Simulation summary

Task: estimate the r²SCAN+rVV10 result for Sn5Te7 (C2/m, no. 12).
Answer: g(EF) 0.36 per eV per atom

Q: What does r2SCAN give for Al5W (P6322, no. 182)?
A: The max. phonon frequency is 422 cm^-1, the arithmetic mean of the phonon frequencies is 258 cm^-1, the first-moment Debye temperature is 496 K, the largest phonon DOS gap is 8 cm^-1, the zero-point vibrational energy (ZPVE) is 48.0 meV per atom and the specific heat capacity at constant volume cV (T = 298 K) is 0.409 J g⁻¹ K⁻¹.

Q: What does r²SCAN+rVV10 with HSE06 band edges give for the selenium vacancy (V_Se) in Hg2P2Se6 (C2/c, no. 15) (8f site at (0.21, 0.11, 0.16), most favorable growth conditions for the defect)?
A: The formation energy (charge 0, Fermi level at VBM) is 0.36 eV, the formation energy (charge -1, Fermi level at VBM) is 2.22 eV and the formation energy (charge -2, Fermi level at VBM) is 3.85 eV.

Q: What does r2SCAN give for Zn17Pr2 (R-3m, no. 166)?
A: The volume is 16.0 Å^3/atom.
Experimentally, it has a volume of 16.58 Å³/atom (diffraction).

Task: estimate the r²SCAN with HSE06 band edges result for N on O's site in Mg3TeO6 (R-3) (site 18f at 0.03 0.19 0.88).
Answer: unpaired electron count at charge +1 2, unpaired electron count at charge 0 1 and unpaired electron count at charge -1 0.00

Q: What does r²SCAN+U give for rhombohedral cobalt zirconium hexafluoride?
A: The C11 is 36.1 GPa, the C12 is -21.3 GPa, the C13 is 10.8 GPa, the C33 is 56.8 GPa, the C44 is 31.8 GPa and the C14 is -16.6 GPa.

Q: What does r²SCAN+U give for MoVZnO4 (C2/c, no. 15)?
A: The theoretical minimum direct band gap is 1.48 eV.

Q: What does r2SCAN give for an yttrium-for-strontium substitution (Y_Sr) in Cu2Ca2Sr (P4/mbm, no. 127) (1/6 substitution)?
A: The substitution energy E_sub is -0.26 eV.

Q: What does vdW-DF-C09 give for NaICl6 (R-3) (remark: without LO-TO splitting)?
A: The highest Γ-point phonon frequency is 291 cm^-1.

Q: What does r2SCAN give for ZnRu2P (Cmcm, no. 63) (remark: metallic, and in good metals electrons carry most of the heat)?
A: The Pugh ratio (K/G) is 2.60, the vl is 5.84 km/s, the vt is 2.95 km/s, the average speed of sound is 3.30 km/s, the Debye characteristic temperature is 413 K and the κ_min is 1.2 W m⁻¹ K⁻¹.

Q: What does MS0 give for FeNb8 (Fmmm, no. 69) (pressure: 2 GPa)?
A: The mean density of states in a window of roughly ±0.2 eV centred on EF is 0.957 states/eV per atom.

Task: estimate the r2SCAN result for Zn3AuMg (P21/m, no. 11).
Answer: D(EF) with spin-orbit interaction 0.31 per eV per atom

Task: estimate the HSE06 result for hexagonal indium mononitride.
Answer: theoretical band-gap energy 0.67 eV
In experiments on it, the band gap is 0.7 eV (photoluminescence).

Q: What does r²SCAN+rVV10 give for monoclinic Al2O3(100) on cubic GaP(110)?
A: The work of separation per unit area is 0.335 J/m2, the smallest cross-interface atomic separation is 2.99 Å and the interface dipole Δ is 0.385 eV.

Task: estimate the r²SCAN and r²SCAN+rVV10 result for InScZnSe3 (Cmcm, no. 63).
Answer: high-frequency dielectric constant 9.27, refractive index n 3.04, refractive index anisotropy (Δn) 0.039, reflectivity below the band gap 0.256, electronic polarizability αe 25.3 Å³ per formula unit and highest infrared-active longitudinal optical mode frequency 285 cm^-1

Q: What does PBEsol give for WCo2Ni (I4/mmm) (at 5 GPa)?
A: The total magnetic moment per atom is 0.00 μB/atom.

Q: What does r2SCAN give for β-Ba3Ge4 (P42/mnm, no. 136)?
A: The ΔE_hull is 0.0 meV per atom, the cohesive energy is 3.78 eV atom⁻¹ and the volumetric mass density is 5.15 g/cc.

Q: What does r²SCAN with HSE06 band edges give for Ge on P's site in Cu2P7 (C2/m) (site 8j at 0.12 0.34 0.17, in the growth that favours it most)?
A: The ΔHf (EF = E_VBM + Eg/2) is 0.44 eV.

Task: estimate the HSE06+D3 result for alpha-thorium dicarbide (C2/c, no. 15).
Answer: formation energy -0.31 eV atom⁻¹
In experiments on it, the formation enthalpy is -117.2 kJ/mol (monoclinic, 298 K).

Q: What does r²SCAN with HSE06 band edges give for an aluminum-for-magnesium substitution (Al_Mg) in MgSr2H6 (P-3m1, no. 164) (equilibrated with the crystal's decomposition phases)?
A: The ΔHf (EF = E_VBM + Eg/2) is -0.02 eV.

Q: What does r²SCAN+rVV10 give for C14H8CuN6O2 (P-1, no. 2)?
A: The shear modulus of elasticity is 6.7 GPa, the Young's modulus is 17.6 GPa, the Poisson's ratio σ is 0.31, the volumetric mass density is 1.90 g/cc, the bulk modulus of elasticity is 14.6 GPa and the universal anisotropy factor AU is 5.2.

Task: estimate the HSE06 result for K3Fr2I2Br3 (C2/m, no. 12).
Answer: lowest zone-center optical phonon frequency (negative if imaginary) 21.85 cm^-1

Q: What does HSE06 + SOC give for holes in Cu2MgRh4S8 (R-3m)?
A: The (S²σ/τ)_max at room temperature is 27 ×10¹⁰ W/(m K² s), the (S²σ/τ)_max at T = 600 K is 35 ×10¹⁰ W/(m K² s) and the (S²σ/τ)_max at T = 900 K is 41 ×10¹⁰ W/(m K² s).

Task: estimate the r2SCAN result for MgGeAs2 (I-42d) (remark: signs depend on the cell's orientation).
Answer: d14 (SHG) 127 pm/V